Calculated properties

Compound, Symmetry, Method, Result, measured
Rb4ZnBi2, C2221, hybrid DFT (HSE06), calculated Eg (direct) 1.00 eV, -
LiVN2, Pna21, DFT (r2SCAN), calculated Eg (direct) 1.96 eV, -
tetragonal BaWO4, -, hybrid DFT (HSE06), calculated Eg (direct) 6.47 eV; calculated density 6.28 g cm⁻³; energy relative to the most stable decomposition products -113 meV/atom, density 6.4 g/cm³ (tetragonal)
Hg3CdTe4, P-43m, hybrid DFT (HSE06), calculated Eg (direct) 0.33 eV, -
BaZrSe3, Pnma, r2SCAN+rVV10, calculated Eg (direct) 1.00 eV, -
BiCu3O2(SeO3)2Cl, Pmmn, r2SCAN+rVV10, calculated Eg (direct) 1.25 eV, -
cubic Sr2Si, Fm-3m, hybrid DFT (HSE06), calculated Eg (direct) 0.75 eV, -
BiB2O4F, Cm, hybrid DFT (HSE06), calculated Eg (direct) 5.37 eV; calculated density 3.98 g cm⁻³, "BiB2O4F (P32): band gap 4.43 eV (powder, 295 K, UV-Vis diffuse reflectance)"
Hg3O2(TeO3), P3m1, hybrid DFT (HSE06), calculated Eg (direct) 2.38 eV, -
BaFe(CO3)2, R-3, DFT (r2SCAN), calculated Eg (direct) 1.10 eV, -
BeAlO(BO3), P21, hybrid DFT (HSE06), calculated Eg (direct) 6.41 eV; calculated density 2.77 g cm⁻³, -
Cs2TlBi, Fm-3m, hybrid DFT (HSE06), calculated Eg (direct) 0.92 eV, -
K2PdSe2, Immm, hybrid DFT (HSE06), calculated Eg (direct) 2.34 eV, -
InBF4, I41/amd, hybrid DFT (HSE06), calculated Eg (direct) 5.47 eV, -
zircon-type YPO4, -, hybrid DFT (HSE06), calculated Eg (direct) 8.03 eV, "optical gap 8.55 eV (powder, 7 K, exciton peak in VUV luminescence excitation spectrum)"
Cs2WS4, Ama2, hybrid DFT (HSE06), calculated Eg (direct) 3.19 eV, -